Calculated properties

Crystal; Symmetry; Case; Theory; Remark; Result; measured
In7GaP8; F-43m; Sn on In's site, site 4a at 0 0 0, in the growth that favours it most; r²SCAN+rVV10 with HSE06 band edges; -; defect formation enthalpy with the Fermi energy at midgap -0.14 eV; -
NiCu2Sn4; No. 12; -; r2SCAN; -; "interband ε2 at 3 eV 15; interband ε2 at 5 eV 6.7"; -
RuSi (ruthenium monosilicide); No. 62; -; SevenNet-l3i5 (machine-learned potential); -; atomic volume 14 Å³ per atom; -
Pb2CdSnSe2S2; No. 6; (100) plane strained biaxially by +1.6%, remaining dimensions unchanged; HSE06; -; calculated band gap 0.4 eV; -
Ca2LaAl; No. 99; -; r2SCAN; -; calculated band gap 0.0 eV; -
Rb3Y3PuSe8; No. 166; -; r²SCAN+rVV10; -; magnetization 0.097 T; -
V2IrC; No. 166; -; r2SCAN; -; "optical absorption per unit volume of a small spherical particle in water between 400 and 700 nm 9.9 μm²/μm³; optical absorption per unit volume of a small spherical particle in water between 700 and 1350 nm 3.4 μm²/μm³"; -
half-Heusler titanium nickel stannide; -; -; PBEsol; -; atomic volume 17 Å³ per atom; volume = 17.47 Å³/atom (diffraction)
Hg3MgS4; No. 215; -; PET-OMAD-S (machine-learned potential); -; "isotropic aggregate VP 3.511 km/s; shear sound speed (polycrystalline) 1.565 km/s; Debye characteristic temperature from elastic data 180.9 K"; -
TiVSe4; No. 12; -; r²SCAN+rVV10; -; "magnetization 0.11 T; spin polarization at the Fermi level 56 %"; -
Mg2NiAuN; No. 123; -; HSE06; -; calculated band gap 0.0 eV; -
HfZrO4 (hafnium zirconate); No. 7; vacant oxygen site paired with a vacant hafnium site (Va_{O}–Va_{Hf}), ordered arrangement of the alloy atoms; PBE0; "the host may rearrange around v_Hf–v_O(+1); the host may rearrange around v_Hf(-1); v_Hf can rearrange into a lower defect"; association energy ((Va_{Hf}-Va_{O}) (q = +1) formed from Va_{Hf} (q = -1) + Va_{O} (q = +2), positive means attraction) 1.71 eV; -